Sc2Co2Ge (Immm)
functional: r2SCAN
cell volume per atom: 15.8 Å^3/atom

hexagonal pentatitanium trisilicide
functional: PBEsol
cell volume per atom: 15.0 Å^3/atom
observed: volume = 15.57 Å³/atom (diffraction)

epsilon-magnesium hydroxyphosphate
functional: r2SCAN
cell volume per atom: 10.4 Å^3/atom

B20 cobalt monosilicide, uniaxial [111] strain of -1%
functional: GFN1-xTB (tight binding)
cell volume per atom: 11.5 Å^3/atom

SnBi3 (No. 59)
functional: r2SCAN+rVV10
cell volume per atom: 33.4 Å^3/atom

AgTi4SnC2 (No. 187)
functional: r2SCAN+rVV10
cell volume per atom: 14.4 Å^3/atom

Mg2STe (No. 156), uniaxial [0001] strain of -2%
functional: sX-LDA
cell volume per atom: 26.0 Å^3/atom

Ba2IrNiO6 (Fm-3m)
functional: r2SCAN
cell volume per atom: 13.0 Å^3/atom

HfPtS3Te (P3m1)
functional: r2SCAN+D3(BJ)
cell volume per atom: 22.8 Å^3/atom

Bi (bismuth) (No. 59)
functional: r2SCAN+rVV10
cell volume per atom: 34.7 Å^3/atom
observed: Bi (R-3m): volume = 35.07 Å³/atom (78 K, diffraction)

Ga2TiF8 (C2/m)
functional: r2SCAN
cell volume per atom: 13.3 Å^3/atom

NiRuGe4 (No. 140)
functional: r2SCAN
cell volume per atom: 15.0 Å^3/atom

C20Cl14N4 (P-1), at 3 GPa
functional: HSE06+D3
cell volume per atom: 15.0 Å^3/atom

Hf3ZrO (No. 221)
functional: r2SCAN
cell volume per atom: 18.4 Å^3/atom

Ta4ZrNb (P2/m)
functional: PET-OMAD-S (machine-learned potential)
cell volume per atom: 18.2 Å^3/atom

VRu2 (No. 71), biaxial ε_∥ = -0.8%, (100) plane
functional: PBEsol
cell volume per atom: 13.2 Å^3/atom